First-principles data

With r2SCAN+rVV10, we obtain for C7H5MgNO5 (P21/c, #14) an E_above_hull of 166 meV per atom, an atomisation energy per atom of 5.36 eV per atom and a ρ of 1.89 g/cm³. With r2SCAN+rVV10, we obtain for ZnMnIn4S8 (Cm) an E_above_hull of 37 meV per atom, an atomisation energy per atom of 3.71 eV per atom and a ρ of 4.29 g/cm³. Calculations on H12Li4N6Zn (C2221, #20) with DFT (r2SCAN) yield an E_above_hull of 0.0 meV per atom, an atomisation energy per atom of 3.31 eV per atom and a ρ of 1.68 g/cm³. With r2SCAN+rVV10, we obtain for C3F4 (Pbcn, #60) an E_above_hull of 649 meV per atom, an atomisation energy per atom of 4.62 eV per atom and a ρ of 2.34 g/cm³. Calculations on Ge2HgLa6S14 (P3, #143) with DFT (r2SCAN) yield an E_above_hull of 0.0 meV per atom, an atomisation energy per atom of 4.99 eV per atom, a ρ of 4.90 g/cm³ and a ΔEf with SOC of -1.813 eV per atom. With DFT (r2SCAN), we obtain for FeGe2La6S14 (P3, #143) an E_above_hull of 0.0 meV per atom, an atomisation energy per atom of 5.21 eV per atom and a ρ of 4.53 g/cm³. In experiments on FeGe2La6S14 (hexagonal, P63), the density is 4.59 g/cm³ (calculated from X-ray cell). With DFT (r2SCAN), we obtain for Cu2H3KO10Se2 (C2/m, #12) an E_above_hull of 0.0 meV per atom, an atomisation energy per atom of 3.71 eV per atom and a ρ of 3.95 g/cm³. Calculations on AcAl3B4O12 (R32, #155) with DFT (r2SCAN) yield an E_above_hull of 23 meV per atom, an atomisation energy per atom of 6.71 eV per atom, a ρ of 4.73 g/cm³ and a ΔEf with SOC of -3.048 eV per atom. Calculations on C14H20Cl2N4O4 (P-1, #2) with r2SCAN+rVV10 yield an E_above_hull of 317 meV per atom, an atomisation energy per atom of 4.49 eV per atom and a ρ of 1.51 g/cm³. Calculations on Cu2S5Sr2U (C2/m, #12) with DFT (r2SCAN) yield an E_above_hull of 0.0 meV per atom, an atomisation energy per atom of 4.83 eV per atom, a ρ of 5.34 g/cm³ and a ΔEf with SOC of -1.663 eV per atom. Calculations on AlAsS4 (P222, #16) with r2SCAN+rVV10 yield an E_above_hull of 106 meV per atom, an atomisation energy per atom of 3.68 eV per atom and a ρ of 2.49 g/cm³. Calculations on ZnCN3H6I3 (P1, #1) with r2SCAN+rVV10 yield an E_above_hull of 18 meV per atom, an atomisation energy per atom of 3.45 eV per atom, a ρ of 3.38 g/cm³ and a ΔEf with SOC of -0.435 eV per atom. Calculations on B12EuH12 (P31c, #159) with DFT (r2SCAN) yield an E_above_hull of 0.0 meV per atom, an atomisation energy per atom of 4.55 eV per atom and a ρ of 2.03 g/cm³. With DFT (r2SCAN), we obtain for Ba3SnO4 (Pmn21) an E_above_hull of 74 meV per atom, an atomisation energy per atom of 5.05 eV per atom, a ρ of 6.10 g/cm³ and a ΔEf with SOC of -2.452 eV per atom. Calculations on In2USnCl8 (P-1) with r2SCAN+rVV10 yield an E_above_hull of 85 meV per atom, an atomisation energy per atom of 3.62 eV per atom, a ρ of 3.98 g/cm³ and a ΔEf with SOC of -1.511 eV per atom. Calculations on β-TiBr3 (P63/mcm) with r2SCAN+U+rVV10 yield an E_above_hull of 20 meV per atom and a ρ of 4.12 g/cm³. In the lab, TiBr3 (rhombohedral, R-3) shows a density of 4.24 g/cm³ (X-ray diffraction). Calculations on C18H20Br2N4O6 (P-1, #2) with r2SCAN+rVV10 yield an E_above_hull of 223 meV per atom, an atomisation energy per atom of 4.82 eV per atom and a ρ of 1.84 g/cm³. With r2SCAN+rVV10, we obtain for K2ReCl5F (I4mm) an E_above_hull of 25 meV per atom, an atomisation energy per atom of 3.72 eV per atom, a ρ of 3.46 g/cm³ and a ΔEf with SOC of -1.796 eV per atom. Calculations on Li5O6Re (C2/m, #12) with DFT (r2SCAN) yield an E_above_hull of 0.0 meV per atom, an atomisation energy per atom of 4.85 eV per atom, a ρ of 5.14 g/cm³ and a ΔEf with SOC of -2.139 eV per atom. With DFT (r2SCAN), we obtain for AsCeLaO2 (I4mm, #107) (remark: One compound that might be among its lowest competing phases, Ce16O27 (from the Materials Project, space group P1, with 86 atoms in its primitive cell), went uncalculated, so the energy above the hull may be too low) an E_above_hull of 25 meV per atom. Calculations on Br14Fe3K6 (P1, #1) with r2SCAN+U+rVV10 yield an E_above_hull of 7 meV per atom and a ρ of 3.43 g/cm³. Calculations on C26H16N8O4 (P-1, #2) with r2SCAN+rVV10 yield an E_above_hull of 222 meV per atom, an atomisation energy per atom of 5.44 eV per atom and a ρ of 1.69 g/cm³. With r2SCAN+rVV10, we obtain for Se5SnSr2Zn (Cmc21, #36) an E_above_hull of 37 meV per atom, an atomisation energy per atom of 3.86 eV per atom, a ρ of 5.35 g/cm³ and a ΔEf with SOC of -1.353 eV per atom. Calculations on C6H4BrNO3 (P21/c, #14) with r2SCAN+rVV10 yield an E_above_hull of 561 meV per atom, an atomisation energy per atom of 4.79 eV per atom and a ρ of 2.09 g/cm³.